Computed values

1. Ba-Sr-Rh-Zn compound BaSrRhZn (R3m): r2SCAN+rVV10 exfoliation energy 36.9 meV/Å², exfoliation energy 152 meV/atom, layer states at Fermi level 0.65 per eV per atom, layer step in vacuum level 0.01 eV, layer net moment 0.32 μB per formula unit
2. ThPd2Si2 (I4/mmm): r2SCAN meta-GGA highest mode slope 6.3 cm-1/GPa, highest mode Gruneisen parameter 2.32, least Gruneisen parameter of modes from 50 cm-1 1.75, bulk modulus 155 GPa
3. BaHf(BO3)2 (R-3c), Al_Hf: r2SCAN with HSE06 band edges (remark: further charges may be stable) zero phonon line (electron capture at charge 0) 5.08 eV, relaxation energy (electron capture at charge 0) 1.33 eV, mean phonon energy (electron capture at charge 0) 86 meV, classical barrier to nonradiative capture (electron capture at charge 0) 2.64 eV, emission peak if radiative (electron capture at charge 0) 3.75 eV, emission width at 300 K (electron capture at charge 0) 0.83 eV
4. Mg2Mn3TiS8 (C2/m): r2SCAN meta-GGA elastic constant (C46) 15.5 GPa
5. Tl2Pb2Te3 (thallium lead telluride) (C2/m): r2SCAN+rVV10 electron density of states mass 0.36 m_e, effective density of conduction states at 300 K 5.4e+18 per cm³, distance to the next conduction band 0.99 eV, hole mass 0.29 m_e, hole density of states mass 0.51 m_e, effective density of valence states at 300 K 9e+18 per cm³
6. MnSnTe4 (manganese tin telluride) (P2/m): HSE06 hybrid DFT calculated band gap 0.00 eV
7. Ba-Ca-Zn compound BaCaZn (P4/nmm): r2SCAN meta-GGA (remark: the magnetic order is undecided) largest atomic moment 0.06 μB, magnetisation 0.01 T, size of the spin polarisation at Fermi level 8 %, lead of parallel spins over the best other order 1.7 meV per magnetic atom
8. KGdGeS4 (001) surface (P21), outermost layer K, subsurface S: r2SCAN+rVV10 tensile surface stress averaged over directions 0.1 N/m
9. Mo3RuFe8 (P3m1), neutral Mo vacancy (next to 12 Fe and 4 Mo), 36-atom cell, from the pure elements: r2SCAN meta-GGA (remark: doubtful) defect formation energy 3.14 eV
10. ordered Mg0.25Cd0.25Hg0.5Se (I-42m): GLLB-SC hole mass (harmonic mean over directions) 0.211 m_e
11. LiLaTl2 (Fm-3m): r2SCAN meta-GGA permittivity at 633 nm (ε1) -8.5, permittivity at 633 nm (ε2) 15
12. CdAg3 (Cmcm): SOGGA energy of formation -0.05 eV/atom
13. defect chalcopyrite HgGa2S4: HSE06 hybrid DFT calculated band gap 2.66 eV; vs experiment: band gap 2.84 eV (defect chalcopyrite, 298 K)
14. TaAlGe (C2/c): r2SCAN meta-GGA unscreened plasma energy of free electrons 4.47 eV, least unscreened plasma energy over polarisations 4.36 eV, lowest plasmon 18.99 eV, sunlight absorbed by an opaque piece 49 %, daylight through a 10 nm film 23 %, width of hyperbolic range 0.00 eV
15. Sr2Pd3CuGe4 (strontium palladium copper germanide) (P-4m2): r2SCAN meta-GGA mean Bader charge (Sr) 1.41 e, mean Bader charge (Pd) -0.75 e, mean Bader charge (Cu) -0.14 e, mean Bader charge (Ge) -0.11 e
16. Hf3Co4Si4 (hafnium cobalt silicide) (Immm): r2SCAN meta-GGA calculated band gap 0.00 eV
17. Rb3Ce2ScS6 (C2/m): r2SCAN+rVV10 net moment 0.17 μB/atom
18. Ti6V4Fe3Ir3Bi2 (I-4m2): r2SCAN meta-GGA bulk modulus 125 GPa
19. Cu3Sn(100)/AlN(11-20) stack: r2SCAN+rVV10 shortest distance across 2.04 Å, interface dipole 0.379 eV
20. 3R-MoSe2 (R3m), uniaxial strain ∥ [1-100]: +1%: PET-MAD-S 1.6+D3(BJ) (machine-learned potential) lowest optical phonon at the zone centre (negative if imaginary) 157.7 cm⁻¹
21. C (Fd-3m), Au_i migration, diamond-cubic, 1+ charge state: r2SCAN meta-GGA migration barrier (in all three dimensions) 5.06 eV
22. SrRhO3 (Cmcm): r2SCAN meta-GGA mean spins with what they induce (Rh) 1 μB
23. CsCl-type HfOs: the RPA on the volume (on r2SCAN's orbitals) volume by the RPA 16.89 Å³ per atom; vs experiment: volume 16.99 Å³/atom (diffraction)
24. MgO(100)/Li3NbO4(100) stack: r2SCAN+rVV10 with HSE06 band edges valence offset (film less substrate) 0.71 eV, conduction offset (film less substrate) 1.92 eV
25. Rb4Cd2PbGe (rubidium cadmium lead germanide) (Amm2): r2SCAN shifted to the HSE06 gap + spin-orbit coupling calculated onset above band gap 0.30 eV, onset of direct absorption at 10 per μm 1.50 eV, direct absorption at 589 nm 52 per μm, efficiency of an ideal solar cell 0.5 μm thick by direct absorption 10.4 %
26. Na4TlCe3S8 (sodium thallium cerium sulfide) (R-3m): r2SCAN meta-GGA mean Bader basin volume (Na) 9.7 Å³, mean Bader basin volume (Tl) 23.1 Å³, mean Bader basin volume (Ce) 19.7 Å³, mean Bader basin volume (S) 33.5 Å³
27. InTiF4 (Pnna): r2SCAN+U energy of formation -3.08 eV/atom
28. Ca-Pt-In compound Ca3Pt8In (R3m), Zn_In, substitution level 1/4: DFT (PBEsol) density of states within about 0.4 eV of the Fermi level 0.473 states/eV per atom
29. SrCaZnP2 (strontium calcium zinc phosphide) (Cmc21), Li_Ca, at the chemical potential limit most favorable to the defect: r2SCAN with HSE06 band edges formation energy with Fermi level at valence band top (charge +1) 1.65 eV, formation energy with Fermi level at valence band top (charge 0) 1.29 eV, formation energy with Fermi level at valence band top (charge -1) 1.31 eV
30. Ba3ZnPtO6 (barium zinc platinum oxide) (R-3c): r2SCAN meta-GGA highest polar longitudinal frequency 609 cm-1
31. P4/mmm FeNi(001) on Amm2 KNbO3(100): r2SCAN+rVV10 shortest distance across 1.90 Å, interface dipole 2.58 eV
32. Ba2Pd6BAs (R-3m): r2SCAN+D3(BJ)-ATM density of states within about 0.4 eV of the Fermi level 0.483 states/eV per atom